First-principles data

| compound | symmetry | functional | incompressibility [GPa] | measured |
|---|---|---|---|---|
| HgFe$_5$ | Cmmm | r2SCAN | 148 | - |
| AlTlCu$_2$OSe$_3$ | P1 | PBEsol | 68 | - |
| InZnPdTi | F-43m | r2SCAN | 132 | - |
| ZrTa2W8 | C2/m | EAM (force field) | 258 | - |
| Al$_4$NiRhRu$_2$ | P4mm | r2SCAN | 205 | - |
| La2NiTiO6 | P21/m | r2SCAN+U | 164 | - |
| Sc$_3$La$_3$P$_2$As$_3$Sb | Cm | PET-MAD-S 1.6 (machine-learned potential) | 60 | - |
| eulytine (Bi$_4$Si$_3$O$_{12}$) | - | HSE06+D3 | 73 | - |
| orthorhombic Nd$_2$S$_3$ | - | r2SCAN | 80 | - |
| YSe$_3$ | Cmcm | r2SCAN+rVV10 | 56 | - |
| Bi$_2$GaLa | P4/mmm | r2SCAN+rVV10 | 57 | - |
| Au$_3$CuBa$_2$ | Fmmm | r2SCAN | 50 | - |
| RuV$_2$B$_2$ | Cmmm | r2SCAN | 293 | - |
| D88 Ti$_5$Si$_3$ | - | SCAN | 149 | bulk modulus = 140 GPa (single crystal, Hill average of elastic constants measured by resonance) |
| W$_2$TeSe$_3$ | P6$_3$/mmc | r2SCAN | 33 | - |
| BeZrB | P6$_3$/mmc | r2SCAN | 177 | - |